crystal, symmetry, case, expt., functional, remark, top optical phonon [cm⁻¹]
BaCd2P2, P-3m1, -, "highest zone-centre phonon = 262 cm⁻¹ (powder, Raman)", r2SCAN+rVV10, without LO-TO splitting, 263
tetragonal titanium(II) hydride, -, strained +3.38% in shear between [001] and [110], -, r2SCAN, without LO-TO splitting, 1411